[measured] TlInP2Se6 (P-1, Z = 2, 175 K, diffraction): unit cell volume = 521.2 Å³, or 26.06 Å³ per atom
[measured] C3H10ON10 (P-1, 48 atoms per cell, diffraction): unit cell volume = 443.5 Å³, or 9.24 Å³ per atom
[measured] C6H8ONCl3 (P21/c, 76 atoms per cell, 299 K, diffraction): unit cell volume = 940.9 Å³, or 12.38 Å³ per atom
[measured] HgBa2CaCu2O6 (tetragonal, P4/mmm, Z = 1, oxygen content 6+delta): unit cell volume = 188.5 Å³, or 15.71 Å³ per atom
[measured] Cs3GeSe3 (C2/c, 56 atoms per cell, 293 K, diffraction): unit cell volume = 2104 Å³, or 37.58 Å³ per atom
[measured] PrB6 (Pm-3m, 7 atoms per cell, 300 K, X-ray diffraction): unit cell volume = 70.56 Å³, or 10.08 Å³ per atom
[measured] SiPt (Pnma, Z = 4, diffraction): unit cell volume = 118.3 Å³, or 14.79 Å³ per atom
[measured] BaTi(BO3)2 (R-3, hexagonal axes, Z = 3, single crystal, single-crystal X-ray diffraction): unit cell volume = 358.7 Å³, or 11.96 Å³ per atom
[measured] ThS (NaCl type, Fm-3m, Z = 4): unit cell volume = 182.3 Å³, or 22.79 Å³ per atom
[measured] BaMoO4 (scheelite, I41/a, 24 atoms per cell): unit cell volume = 399.2 Å³, or 16.63 Å³ per atom
[measured] GdAgSn (P63mc, 6 atoms per cell, polycrystal, 295 K, powder X-ray diffraction): unit cell volume = 142.9 Å³, or 23.82 Å³ per atom
[measured] PbS (rock salt, Fm-3m, Z = 4, 298 K): unit cell volume = 208.5 Å³, or 26.07 Å³ per atom
[measured] AgH5C4N2 (P21/c, Z = 4, 293 K, diffraction): unit cell volume = 511.7 Å³, or 10.66 Å³ per atom
[measured] Na (bcc, Im-3m, 2 atoms per cell, 293 K): unit cell volume = 78.51 Å³, or 39.26 Å³ per atom
[measured] P (Cmce, 8 atoms per cell, diffraction): unit cell volume = 152.2 Å³, or 19.03 Å³ per atom
[measured] Li2B4O7 (diomignite, I41cd, 104 atoms per cell): unit cell volume = 921.8 Å³, or 8.86 Å³ per atom
[measured] ZrC (fcc, Fm-3m, Z = 4, pyrolytic deposit): unit cell volume = 102.5 Å³, or 12.81 Å³ per atom
[measured] Li2ZnGe (F-43m, Z = 4): unit cell volume = 231.5 Å³, or 14.47 Å³ per atom
[measured] Zr2InCo2 (P4/mbm, 10 atoms per cell, powder, X-ray diffraction): unit cell volume = 172.2 Å³, or 17.22 Å³ per atom
[measured] CaSnB2O6 (R-3, hexagonal axes, Z = 3, diffraction): unit cell volume = 328.6 Å³, or 10.95 Å³ per atom
[measured] CrCl3 (hexagonal CrCl3 type, P3212, 24 atoms per cell): unit cell volume = 539.4 Å³, or 22.47 Å³ per atom
[measured] BaSr2Mn2Si4O14 (C2, Z = 2, diffraction): unit cell volume = 581.8 Å³, or 12.65 Å³ per atom
[measured] Ti3AlC2 (312 MAX phase, P63/mmc, 12 atoms per cell, polycrystal, XRD Rietveld refinement): unit cell volume = 152.4 Å³, or 12.70 Å³ per atom
[measured] C9H6NO2 (P-1, 36 atoms per cell, 295 K, diffraction): unit cell volume = 392.9 Å³, or 10.91 Å³ per atom
[measured] Li3Bi (Fm-3m, Z = 4, powder X-ray diffraction): unit cell volume = 301.6 Å³, or 18.85 Å³ per atom
[measured] Ni21SnB20 (Pm-3m, 42 atoms per cell, 295 K, diffraction): unit cell volume = 370.7 Å³, or 8.83 Å³ per atom
[measured] C6H4N3Cl (Fdd2, Z = 16, 293 K, diffraction): unit cell volume = 2675 Å³, or 11.94 Å³ per atom
[measured] LiNbO3 (rhombohedral perovskite, R3c, hexagonal axes, 30 atoms per cell): unit cell volume = 316.6 Å³, or 10.55 Å³ per atom
[measured] C10H10AuN2S8 (P-1, 62 atoms per cell, 150 K, diffraction): unit cell volume = 824.7 Å³, or 13.30 Å³ per atom
[measured] K3Ge4Au (Pmmn, Z = 2, diffraction): unit cell volume = 482 Å³, or 30.13 Å³ per atom
[measured] LiInTe2 (tetragonal, I-42d, 16 atoms per cell): unit cell volume = 514.5 Å³, or 32.15 Å³ per atom
[measured] Nb3Pt (Pm-3n, 8 atoms per cell): unit cell volume = 137 Å³, or 17.12 Å³ per atom